Q: What does r²SCAN+rVV10 give for GdI2 [R3m]?
A: The ΔHf is -1.5 eV atom⁻¹.

Q: What does r²SCAN give for TaNb6Co6 [R-3m]?
A: The ΔHf is -0.1 eV atom⁻¹.

Task: estimate the r²SCAN result for K₂Li₂PuS₄ [#12].
Answer: ΔHf -1.7 eV atom⁻¹

Task: estimate the PET-OMat (a learned potential that was trained on PBE), at its own relaxed structure and not DFT's result for L21 AlCo₂Ti.
Answer: ΔHf -0.6 eV atom⁻¹
In the lab, AlCo2Ti (Fm-3m) shows a formation enthalpy of -220 kJ/mol (powder, 298 K, high-temperature direct synthesis calorimetry).

Q: What does r²SCAN give for B₆Ho₂Ru [#55]?
A: The ΔHf is -0.8 eV atom⁻¹.

Q: What does r²SCAN give for BN₂Ti [#26]?
A: The ΔHf is -1.3 eV atom⁻¹.

Task: estimate the r²SCAN result for Sc2Mo3Ge4 [Pnma].
Answer: ΔHf -0.6 eV atom⁻¹

Task: estimate the r²SCAN+U result for AcBa₂MoO₆ [#14].
Answer: ΔHf -2.9 eV atom⁻¹

Task: estimate the r²SCAN+U+rVV10 result for Nd4Cu2O7 [C2/m].
Answer: ΔHf -3.0 eV atom⁻¹

Q: What does r²SCAN give for CsNa2VSe4 [I-42m]?
A: The ΔHf is -1.2 eV atom⁻¹.

Task: estimate the r²SCAN result for Pb₂S₅Te₂Zn₅ [#160].
Answer: ΔHf -0.6 eV atom⁻¹

Q: What does r²SCAN give for BiLi₂O₆W [#146]?
A: The ΔHf is -1.9 eV atom⁻¹.

Task: estimate the r²SCAN result for ordered Si₂.₅Ge₁.₅C [#160].
Answer: ΔHf 0.3 eV atom⁻¹

Task: estimate the SevenNet-0 (machine-learned potential) result for AgAsS₄Sr [#82].
Answer: ΔHf -0.6 eV atom⁻¹

Q: What does r²SCAN+U give for MgFe4(PO4)4 [P-1]?
A: The ΔHf is -2.2 eV atom⁻¹.

Q: What does HSE06 give for Cd₃ClI₂P [#6]?
A: The ΔHf is -0.7 eV atom⁻¹.

Task: estimate the GGA-PBEsol result for Pt2Ga [P63/mmc].
Answer: ΔHf -0.5 eV atom⁻¹

Q: What does LDA give for Bi₄O₃Te₃ [#160] (remark: doubtful: it includes the strain energy of another functional's geometry)?
A: The ΔHf is -0.6 eV atom⁻¹.

Q: What does r²SCAN give for B₃CCo₁₂Fe₄Y₄ [#187]?
A: The ΔHf is -0.2 eV atom⁻¹.

Task: estimate the r²SCAN result for HfRhSi2 [Pnma].
Answer: ΔHf -0.8 eV atom⁻¹

Q: What does r²SCAN give for In₂Mg₆O [#123]?
A: The ΔHf is -0.6 eV atom⁻¹.

Task: estimate the r²SCAN+rVV10 result for GeSiAs2 [P63mc].
Answer: ΔHf -0.1 eV atom⁻¹

Task: estimate the r²SCAN+rVV10 result for La2NiBi4 [P-4m2].
Answer: ΔHf -0.8 eV atom⁻¹

Q: What does r²SCAN+rVV10 give for AgBr₅CaHg [#15]?
A: The ΔHf is -1.1 eV atom⁻¹.

Task: estimate the r²SCAN result for AlPt₈ [#65].
Answer: ΔHf -0.3 eV atom⁻¹

Task: estimate the HSE06 result for Sr2Fe3O6Se [I-42m].
Answer: ΔHf -2.1 eV atom⁻¹

Task: estimate the r²SCAN result for CdO₁₀Pb₆Te [#20].
Answer: ΔHf -1.3 eV atom⁻¹

Q: What does LDA give for ordered Sr₀.₅Ca₀.₅S₃ [#81]?
A: The ΔHf is -1.2 eV atom⁻¹.

Task: estimate the r²SCAN+D3(BJ) result for Se₆V₂Zr [#162].
Answer: ΔHf -1.0 eV atom⁻¹

Q: What does GGA-PBEsol give for CaCuBi [P63/mmc]?
A: The ΔHf is -0.5 eV atom⁻¹.

Q: What does r²SCAN+rVV10 give for AlCrPtSe₄ [#115]?
A: The ΔHf is -0.5 eV atom⁻¹.

Q: What does r²SCAN give for InMgNiPd [#216]?
A: The ΔHf is -0.4 eV atom⁻¹.